Computed values

We ran r2SCAN+U on A-site-ordered perovskite Cr4Mn3LaO12 and found that its Cv (T = 50 K) is 34 J/(mol K), its Cv (T = 100 K) is 120 J/(mol K), its Cv (T = 200 K) is 276 J/(mol K), its Cv (T = 298 K) is 366 J/(mol K), its Cv (T = 600 K) is 458 J/(mol K) and its Cv (T = 1000 K) is 484 J/(mol K). When bixbyite Tm2O3 is calculated with r²SCAN, the Cv (T = 50 K) is 18.0 J/(mol K), the Cv (T = 100 K) is 44.0 J/(mol K), the Cv (T = 200 K) is 81.5 J/(mol K), the Cv (T = 298 K) is 100.0 J/(mol K), the Cv (T = 600 K) is 117.5 J/(mol K) and the Cv (T = 1000 K) is 122.0 J/(mol K). Experimentally, Tm2O3 (Ia-3) has a heat capacity of 116.7 J/(mol K) (298.15 K, evaluated compilation). When Sr4As2O (I4/mmm) is calculated with r2SCAN+rVV10, the Cv (T = 50 K) is 75.6 J/(mol K), the Cv (T = 100 K) is 126.7 J/(mol K), the Cv (T = 200 K) is 156.8 J/(mol K), the Cv (T = 298 K) is 165.2 J/(mol K), the Cv (T = 600 K) is 172.2 J/(mol K) and the Cv (T = 1000 K) is 173.6 J/(mol K). When Gd2NBr3 (P-1) is calculated with r2SCAN+rVV10, the Cv (T = 50 K) is 61.2 J/(mol K), the Cv (T = 100 K) is 101.4 J/(mol K), the Cv (T = 200 K) is 127.2 J/(mol K), the Cv (T = 298 K) is 137.4 J/(mol K), the Cv (T = 600 K) is 145.8 J/(mol K) and the Cv (T = 1000 K) is 148.2 J/(mol K). We ran r2SCAN+rVV10 on Ho2Se3 (Fddd) and found that its Cv (T = 50 K) is 50.0 J/(mol K), its Cv (T = 100 K) is 93.0 J/(mol K), its Cv (T = 200 K) is 115.5 J/(mol K), its Cv (T = 298 K) is 120.5 J/(mol K), its Cv (T = 600 K) is 123.5 J/(mol K) and its Cv (T = 1000 K) is 124.5 J/(mol K). When BaLiPO4 (P31c) is calculated with r²SCAN, the Cv (T = 50 K) is 28.7 J/(mol K), the Cv (T = 100 K) is 58.1 J/(mol K), the Cv (T = 200 K) is 95.9 J/(mol K), the Cv (T = 298 K) is 119.7 J/(mol K), the Cv (T = 600 K) is 154.0 J/(mol K) and the Cv (T = 1000 K) is 165.9 J/(mol K). When GeO (P212121) is calculated with r²SCAN, the Cv (T = 50 K) is 9.4 J/(mol K), the Cv (T = 100 K) is 20.6 J/(mol K), the Cv (T = 200 K) is 34.6 J/(mol K), the Cv (T = 298 K) is 41.2 J/(mol K), the Cv (T = 600 K) is 47.4 J/(mol K) and the Cv (T = 1000 K) is 49.0 J/(mol K). We ran r²SCAN on Pd2Ta (Immm) and found that its Cv (T = 50 K) is 25.5 J/(mol K), its Cv (T = 100 K) is 53.7 J/(mol K), its Cv (T = 200 K) is 68.4 J/(mol K), its Cv (T = 298 K) is 71.7 J/(mol K), its Cv (T = 600 K) is 74.1 J/(mol K) and its Cv (T = 1000 K) is 74.7 J/(mol K).